Computed values

V2MnRu (No. 225); r2SCAN with spin–orbit coupling; m_L(V) with spins along the a direction -0.021 Bohr magnetons; m_L(Mn) with spins along the a direction 0.009 Bohr magnetons; m_L(Ru) with spins along the a direction 0.027 Bohr magnetons
Ti3Al (trititanium aluminide) (No. 139); r²SCAN; cell volume per atom 16.8 A^3/atom [experiment: Ti3Al (P63/mmc): volume 16.72 Å³/atom (300 K, diffraction)]
amorphous boron silicon aluminum barium oxide (B0.26Si0.26Al0.25Ba0.23O1.515); r2SCAN+rVV10 (remark: a learned potential made the glass); material density 3.400 g/cm3; E-modulus 53.962 GPa; mean cation coordination number 4.745; average bond length d_avg 2.099 Å; energy of formation -3.051 eV per atom
Zr2W3Re (No. 166), (01-12)-oriented surface; r²SCAN; surface energy γ 3.35 J m-2
C8H18N10S2 (No. 2); r2SCAN+rVV10; C45 -0.3 GPa; C46 0.9 GPa; C56 0.0 GPa
Co2NiCuN (No. 123); r²SCAN; site-resolved magnetic moment (Co) 1.60 Bohr magnetons; site-resolved magnetic moment (Ni) 0.35 Bohr magnetons; site-resolved magnetic moment (N) 0.12 Bohr magnetons
BiNbO4 (P-1), Ta substituting for Nb (site 2 of 2), 1 in 4; r²SCAN; energy of substitution -0.68 eV
TlUCl5 (No. 15); HSE; calculated band gap 3.33 eV
beta-silicon nitride, Al incorporated on the Si sublattice paired with O incorporated on the N sublattice (Al_Si–O_N); r²SCAN; relative energy of the most stable configuration found at 3.38 Å separation (q = 0, closest pair set to zero) 0.82 eV; relative energy of the most stable configuration found at 3.91 Å separation (q = 0, closest pair set to zero) 0.81 eV
FeRh2Ir8 (No. 12); r²SCAN; C11 614 GPa; C12 235 GPa; C13 156 GPa; C22 533 GPa; C23 235 GPa; C33 607 GPa
HfZr2Sb3 (Cmcm); r²SCAN; C11 121 GPa; C12 57.9 GPa; C13 86.7 GPa; C22 211 GPa; C23 37.7 GPa; C33 209 GPa
Mg2SiO4 (magnesium orthosilicate) (No. 164), Si self-interstitial (Si_i); r2SCAN with HSE06 band edges (remark: further charges may be stable); (+1/0) donor level above the valence band 5.18 eV; (+1/0) donor level below the conduction band 1.48 eV